Computed values

At the DFT (r2SCAN) level, ZnAu$_{2}$Ca$_{3}$ in Pnma shows a formation enthalpy of -0.66 eV atom⁻¹.
As measured, CuN3 (I41/a) has a formation enthalpy of 281.3 kJ/mol (thermochemical measurement). According to DFT-PBEsol, CuN$_{3}$ in I4$_{1}$/a has a formation enthalpy of 0.52 eV atom⁻¹.
At the DFT (r2SCAN) level, Sc3RuRh2 in P4/mmm shows a formation enthalpy of -0.94 eV atom⁻¹.
At the DFT (r2SCAN) level, Bi$_{2}$In$_{15}$Ba$_{2}$ in R-3m shows a formation enthalpy of -0.19 eV atom⁻¹.
Experimentally, U3O8 (orthorhombic, Amm2) has a formation enthalpy of -3574.8 kJ/mol, or -3.3682 eV/atom (298 K). At the OFR2 level, U$_{3}$O$_{8}$ in Cmmm (C222 before optimization) (remark: doubtful: it includes the strain energy of another functional's geometry) shows a formation enthalpy of -3.27 eV atom⁻¹.
According to vdW-DF-C09, Sn$_{3}$Au$_{3}$K in Pmmn (remark: doubtful: it includes the strain energy of another functional's geometry) has a formation enthalpy of -0.27 eV atom⁻¹.
According to r2SCAN+rVV10, In$_{5}$KBr$_{6}$ in C2/m has a formation enthalpy of -0.88 eV atom⁻¹.
At the r2SCAN+rVV10 level, NbAgRbBr$_{6}$ in P-31c shows a formation enthalpy of -1.08 eV atom⁻¹.
According to HSE06+D3, Be$_{3}$ZnTe$_{4}$ in Pmn2$_{1}$ has a formation enthalpy of -0.46 eV atom⁻¹.
At the r2SCAN+U level, Ag6Mn3Cl14 in P3 shows a formation enthalpy of -0.97 eV atom⁻¹.
According to MACE-MPA-0 (machine-learned potential), Cd$_{4}$Ni$_{16}$Lu$_{3}$Y in P-43m has a formation enthalpy of -0.37 eV atom⁻¹.
At the hybrid DFT (HSE06) level, AgCuGa2Se2Te2 in C2 shows a formation enthalpy of -0.49 eV atom⁻¹.
At the r2SCAN+rVV10 level, BiTlSe$_{2}$ in Fd-3m shows a formation enthalpy of -0.49 eV atom⁻¹.
At the r2SCAN+D3(BJ) level, Zr$_{4}$O$_{4}$TeS$_{3}$ in I4mm shows a formation enthalpy of -2.70 eV atom⁻¹.
In the lab, RuSi2 (phase not stated) shows a formation enthalpy of -16 kcal/mol (298 K). At the TM level, RuSi$_{2}$ in I4/mcm shows a formation enthalpy of -0.42 eV atom⁻¹.
At the DFT (r2SCAN) level, RuPtBaO$_{6}$ in P312 shows a formation enthalpy of -1.40 eV atom⁻¹.
According to DFT (r2SCAN), Co$_{6}$TiZr$_{2}$Ge$_{3}$ in Immm has a formation enthalpy of -0.46 eV atom⁻¹.
At the PBEsol+D3(BJ) level, Cd$_{4}$MgSe$_{5}$ in I-4 (remark: doubtful: it includes the strain energy of another functional's geometry) shows a formation enthalpy of -0.60 eV atom⁻¹.
According to vdW-DF3-opt2, monoclinic perovskite MnBiO$_{3}$ in C2/c has a formation enthalpy of -1.59 eV atom⁻¹.
According to r2SCAN+rVV10, BiHgSrRb in F-43m has a formation enthalpy of -0.66 eV atom⁻¹.
At the DFT (r2SCAN) level, CoFe$_{2}$La$_{8}$ in P-1 shows a formation enthalpy of 0.14 eV atom⁻¹.
At the MACE-MPA-0+D3(BJ) (machine-learned potential) level, Y$_{2}$AsPO$_{6}$ in R3m shows a formation enthalpy of -2.67 eV atom⁻¹.
According to PET-OMAD-S (machine-learned potential), Al$_{2}$IrRu$_{3}$Ti$_{2}$ in P4/mmm has a formation enthalpy of -0.82 eV atom⁻¹.
At the DFT (r2SCAN) level, ZnRbP in P-6m2 shows a formation enthalpy of -0.55 eV atom⁻¹.